Calculated properties

Formula  Space group  Case  Theory  Remark  Result  observed
AgZn2GaS4  Pmn2_1, #31  -  HSE06 hybrid DFT  -  calculated least direct gap 2.90 eV  -
Rb2UBr6  Fm-3m, #225  -  HSE06 hybrid DFT  -  calculated least direct gap 3.08 eV  -
Gd2NiO4  I4/mmm, #139  -  HSE06 hybrid DFT  -  calculated least direct gap 3.48 eV  -
rhodium triammine trichloride  P2_1/m, #11  -  HSE06 hybrid DFT  -  calculated least direct gap 4.41 eV; calculated band gap with spin-orbit coupling 4.37 eV  -
TlSmS2  R-3m, #166  -  GW (G₀W₀@r2SCAN)  4f levels left out  calculated least direct gap 3.60 eV; quasiparticle weight at valence top 0.77; quasiparticle weight at conduction bottom 0.80; calculated band gap with spin-orbit coupling 2.74 eV; calculated least direct gap with spin-orbit coupling 3.58 eV  -
TlAlMo2O8  P-3m1  -  r2SCAN meta-GGA  -  calculated least direct gap 4.35 eV; calculated band gap with spin-orbit coupling 4.30 eV  -
SbAsTe3  R3m  -  HSE06 hybrid DFT  -  calculated least direct gap 0.48 eV  -
CaCuF6  C2/m, #12  -  HSE06 hybrid DFT  -  calculated least direct gap 1.99 eV  -
C8H6N2S3  P2_1/c, #14  -  r2SCAN+rVV10  -  calculated least direct gap 2.10 eV  -
CoGeTeO6  P-31c  -  HSE06 hybrid DFT  -  calculated least direct gap 3.60 eV; calculated band gap with spin-orbit coupling 3.54 eV  -
dysprosium oxysulfate  C2/c, #15  -  r2SCAN meta-GGA  4f levels left out  calculated least direct gap 6.12 eV  -
Rb4Cd2PbSn  Amm2, #38  -  r2SCAN meta-GGA  -  calculated least direct gap 0.48 eV; calculated band gap with spin-orbit coupling 0.32 eV  -
Cs2CuVTe3S  P-1, #2  -  HSE06 hybrid DFT  -  calculated least direct gap 1.56 eV; calculated band gap with spin-orbit coupling 1.49 eV  -
C13H12HgN8  P-1, #2  -  HSE06 hybrid DFT  -  calculated least direct gap 2.83 eV; calculated band gap with spin-orbit coupling 2.77 eV; calculated least direct gap with spin-orbit coupling 2.81 eV  -
V2O2BrCl  Pmm2, #25  -  HSE06 hybrid DFT  -  calculated least direct gap 3.01 eV  -
SrAs2  P2_1/c, #14  -  HSE06 hybrid DFT  -  calculated least direct gap 1.40 eV; calculated band gap with spin-orbit coupling 1.07 eV  -
Cs2ZrI6  Fm-3m  -  HSE06 hybrid DFT  -  calculated least direct gap 2.63 eV; calculated band gap with spin-orbit coupling 2.41 eV; calculated least direct gap with spin-orbit coupling 2.41 eV  -
BaAu2SnSe4  C222_1, #20  -  HSE06 hybrid DFT  -  calculated least direct gap 1.55 eV; calculated band gap with spin-orbit coupling 1.48 eV  -
Sr2NbMoO6  C2/m, #12  -  HSE06 hybrid DFT  -  calculated least direct gap 1.85 eV  -
TlSbH2Cl8  P-1, #2  -  HSE06 hybrid DFT  -  calculated least direct gap 3.22 eV; calculated band gap with spin-orbit coupling 3.18 eV; calculated least direct gap with spin-orbit coupling 3.22 eV  -
CdI2  P-3m1  -  HSE06 hybrid DFT  -  calculated least direct gap 3.35 eV; calculated band gap with spin-orbit coupling 2.85 eV; calculated least direct gap with spin-orbit coupling 3.10 eV  CdI2 (4-layer polytype, P-3m1): smallest direct gap = 3.6 eV (film, 150 nm, 295 K, optical absorption), band gap = 3.1 eV (film, 150 nm, 295 K, optical absorption)
LiAlSiS4  C222_1, #20  -  HSE06 hybrid DFT  -  calculated least direct gap 3.58 eV  -
NaRuCl5  C2/c  -  r2SCAN+rVV10  -  calculated least direct gap 0.43 eV  -
ZnBeTe2  Pmn2_1, #31  -  GW (G₀W₀@r2SCAN)  -  calculated least direct gap 3.02 eV; quasiparticle weight at valence top 0.79; quasiparticle weight at conduction bottom 0.81; calculated band gap with spin-orbit coupling 2.77 eV; calculated least direct gap with spin-orbit coupling 2.77 eV  -
PtAuF6  C2/c, #15  -  HSE06 hybrid DFT  -  calculated least direct gap 2.00 eV; calculated band gap with spin-orbit coupling 1.99 eV  -
Na2CdGe2S6  Cc  on the r2SCAN structure  r2SCANh  -  calculated least direct gap 3.43 eV  -
Sr3GeBr2  Immm  -  HSE06 hybrid DFT  -  calculated least direct gap 0.46 eV  -
RbKAs2O6  C2/c  -  r2SCAN meta-GGA  -  calculated least direct gap 4.17 eV  -
RbPuTe4  P4/nbm, #125  -  HSE06 hybrid DFT  -  calculated least direct gap 1.19 eV  -
Sr2NF  Fd-3m  -  HSE06 hybrid DFT  -  calculated least direct gap 2.45 eV; calculated band gap with spin-orbit coupling 2.45 eV  -
Nd3WO6(BO3)  P6_3, #173  -  HSE06 hybrid DFT  4f levels left out  calculated least direct gap 4.92 eV; calculated band gap with spin-orbit coupling 4.83 eV; calculated least direct gap with spin-orbit coupling 4.85 eV  -
Pb4Ga4GeS12  P-421c  -  OFR2  -  calculated least direct gap 2.47 eV  band gap = 2.35 eV (tetragonal, approximate)